DFT results

According to r2SCAN meta-GGA, Mn2CoSn (Imm2) has a magnetic moment of 0.00 μB/atom. Experiment gives Mn2CoSn (F-43m) a saturation moment per atom of 0.745 μB (polycrystal, 5 K, SQUID).
At the r2SCAN+rVV10 level, CsCuCl2 (R-3m) shows a ΔH_f of -1.37 eV per atom.
According to r2SCAN+rVV10, C11H13ON4Cl (P1) has a number of 2p electrons per carbon atom in filled states of 2.8, a C 2p-band center vs. VBM (occupied states) of -5.01 eV, a number of 1s electrons per hydrogen atom in filled states of 0.7, a H 1s-band center vs. VBM (occupied states) of -5.62 eV, a number of 2p electrons per oxygen atom in filled states of 4.8 and an O 2p-band center vs. VBM (occupied states) of -3.23 eV.
At the r2SCAN meta-GGA level, TaVGe (P4/nmm) shows an unscreened Drude ħω_p of 3.53 eV, a minimum unscreened plasma energy over polarizations of 3.42 eV, a lowest-energy plasmon of 20.46 eV, a solar absorptivity of the opaque material of 42 %, a visible transmittance T_vis at a film thickness of 10 nm of 18 % and a width of the hyperbolic frequency range of 0.00 eV.
According to BEEF-vdW, Pd5In2Cu (I4/mmm) has a mean atomic volume of 16.6 A^3/atom.
According to r2SCAN+rVV10 with HSE06 band edges, a N atom occupying an O lattice site (N_O) in C19H13BrO3S (P-1) (Wyckoff 2i, x = 0.28, y = 0.72, z = 0.01, at equilibrium with the decomposition phases) has a ΔE_f(q = +1) with the Fermi energy at the VBM of 2.34 eV, a ΔE_f(q = 0) with the Fermi energy at the VBM of 1.75 eV and a ΔE_f(q = -1) with the Fermi energy at the VBM of 3.25 eV.
According to r2SCAN meta-GGA, MoRh5Pt6 (Immm) has a mean atomic volume of 14.6 A^3/atom.
At the r2SCAN and r2SCAN+rVV10 level, Ba3Al2P4 (Pnma) shows a frequency of the highest polar LO mode of 439 cm⁻¹.
According to r2SCAN meta-GGA, CsCl-type ZrOs has a centroid of the Zr-projected phonon DOS of 199 cm⁻¹ and a centroid of the Os-projected phonon DOS of 135 cm⁻¹.
At the r2SCAN meta-GGA level, B6N5As (Pmm2) shows a near-Fermi-level density of states (DOS, window half-width ≈ 0.4 eV) of 0.025 states/eV per atom.
At the HSE06 hybrid DFT level, Na2ScPSe2S2 (P2/m) shows a calculated minimum direct energy gap of 1.959 eV and a hole effective mass (harmonic mean over directions) of 0.352 m_e.
According to r2SCAN meta-GGA, FeAu4 (I4/m) has a nearest-neighbour Au–Au distance of 2.82 Å and a shortest Fe–Au bond length of 2.83 Å.
According to r2SCAN meta-GGA, Rh5CoAl6 (Cmmm) has a calculated density of 7.879 g/cm³, a mean NN distance of 2.535 Å, a unit-cell edge length a of 4.179 Å, a unit cell dimension b of 12.54 Å, a cell parameter along the c axis of 5.912 Å and an average distance from the Co site to its 14 nearest neighbors of 2.711 Å.
According to r2SCAN+rVV10, SrBi (C2/m) has a density of states at the Fermi energy of 0.21 per eV per atom.
According to r2SCAN meta-GGA, NdY3S6 (P21/m) (at 300 K) has a frequency at 50% cumulative lattice thermal conductivity for 100 nm grains of 66 cm⁻¹ and a frequency at 90% cumulative lattice thermal conductivity for 100 nm grains of 146 cm⁻¹.
According to r2SCAN meta-GGA, CsMoBr4 (P2_1/c) has a ΔH_f of -1.23 eV per atom.
At the DFT (PBEsol) level, LiLuS2 (I41/amd) shows a lowest zone-centre optic mode frequency (negative when imaginary) of 76.70 cm⁻¹, an average high-frequency dielectric constant of 6.522 and a directionally averaged long-wavelength refractive index of 2.554.
According to r2SCAN meta-GGA, Ti3VRh12 (P4/mmm) has a reflectance at 450 nm of 71 %, a reflectance at 550 nm of 69 %, a reflectance at 633 nm of 67 % and a reflectance at 650 nm of 67 %.
At the r2SCAN meta-GGA level, the 119Sn Mössbauer spectrum of Au5SnSb2 (P2_1/m) shows a Sn isomer shift relative to CaSnO3 or SnO2 of 2.28 mm/s, a quadrupole splitting (QS) at the Sn site of 0.69 mm/s, an electric field gradient (EFG) V_zz at tin nuclei of -7.59 ×10²¹ V/m² and a η of the EFG at Sn of 0.75.
According to r2SCAN meta-GGA, the ZrCrP (210) surface (Pnma) (P termination above Zr) has a mean in-plane tensile surface stress of 1.4 N/m.
According to HSE06 hybrid DFT, CaFe4Sb12 skutterudite (remark: perhaps far from converged in the k-mesh) has a Debye temperature (Θ_D) of 297 K.
According to r2SCAN+rVV10, CaHg3Cl8 (Cm) has an energy above hull (E_hull) of 85 meV per atom, a cohesive energy of the solid of 2.50 eV per atom, a calculated density of 3.98 g/cm³ and a SOC-corrected formation energy of -1.245 eV per atom.
At the r2SCAN + spin-orbit coupling level, Ti4MnBi2 (I4/mcm) shows a magnetocrystalline anisotropy K of -0.84 MJ/m³, a MAE of -0.73 meV per magnetic atom and a μ₀M_spin of 0.08 T.
At the r2SCAN+U level, BiCr3(BO3)4 (R32) shows a band gap pressure coefficient of 14.3 meV/GPa, a calculated slope of E_g versus the natural logarithm of volume of -2.57 eV, a log-log slope of magnetic moment versus volume of 0.15 and a B of 179 GPa.
At the r2SCAN meta-GGA level, ZrRhSn (P-62c) shows a resistivity × MFP, worst axis of 103 ×10⁻¹⁶ Ω m².
At the HSE06 + spin-orbit coupling level, mobile electrons in B-Nb2O5 (C2/c) shows a Seebeck coefficient S at T = 900 K and doping concentration 1e+18 cm⁻³ of -791 uV/K, a Seebeck coefficient S at T = 900 K and doping concentration 1e+19 cm⁻³ of -593 uV/K, a Seebeck coefficient S at T = 900 K and doping concentration 1e+20 cm⁻³ of -396 uV/K and a Seebeck coefficient S at T = 900 K and doping concentration 1e+21 cm⁻³ of -208 uV/K.
According to r2SCAN meta-GGA, NaSb3F10 (P6_3) has a position of the strongest Raman peak of 451 cm⁻¹, an area percentage of the strongest Raman peak of 16, a scattering efficiency of the most intense Raman band of 53 ×10⁻⁹ per cm per sr, a spectrally integrated Raman efficiency (all bands) of 330 ×10⁻⁹ per cm per sr and an average ion-clamped dielectric constant of 2.53.
At the r2SCAN meta-GGA level, La2Ni3IrSb4 (P-4m2) shows an Im ε_inter at ħω = 0.5 eV of 56, an Im ε_inter at ħω = 0.75 eV of 38, an Im ε_inter at ħω = 1 eV of 29, an Im ε_inter at ħω = 1.25 eV of 20, an Im ε_inter at ħω = 1.5 eV of 23 and an Im ε_inter at ħω = 2 eV of 16.
At the r2SCAN meta-GGA level, La2FeSi2 (C2/m) shows a shortest Fe–Si bond length of 2.40 Å and a shortest La–Si bond length of 3.01 Å.
At the r2SCAN+rVV10 level, RbGa2Bi2 (I4/mmm) shows a PDOS(E_F) of gallium 4s orbitals per eV per atom of Ga of 0.12, a PDOS(E_F) of gallium 4p orbitals per eV per atom of Ga of 0.080, a PDOS(E_F) of bismuth 6s orbitals per eV per atom of Bi of 0.005 and a PDOS(E_F) of bismuth 6p orbitals per eV per atom of Bi of 0.10.
According to r2SCAN+rVV10 with HSE06 band edges, cubic ScS(100)/cubic ZnS(110) (remark: this method failed a lab check: a barrier's change between two metals on one substrate) has an electron Schottky barrier of 0.865 eV and a hole Schottky barrier of 2.54 eV.
At the revPBE level, rocksalt MgS shows an elastic stiffness c33 of 130 GPa, an elastic stiffness c44 of 52.7 GPa and an elastic stiffness c66 of 52.7 GPa.